Calculated properties

Within r²SCAN, BFN (space group Fm-3m, no. 225) is found to have a ΔEf of -2.85 eV per atom.
In the lab, NbO2F (alloy, Pm-3m) shows a band gap of 3.29 eV (UV-vis diffuse reflectance). Within HSE06, niobium dioxyfluoride (space group Cc, no. 9) is found to have a computed direct band gap of 3.93 eV.
PdAsSe (space group P2_13, no. 198) was studied in GGA-PBEsol, where its νH equals 0.339, its vL (polycrystal) equals 4.703 km/s, its vt (polycrystal) equals 2.320 km/s and its Debye temperature (elastic) equals 291.9 K.
CrRuAs (space group Pnma) was studied in r²SCAN, where its D_calc equals 8.50 g cm⁻³, its cohesive energy (E_coh) equals 4.52 eV per atom and its Fermi-level density of states equals 0.033 per eV per atom.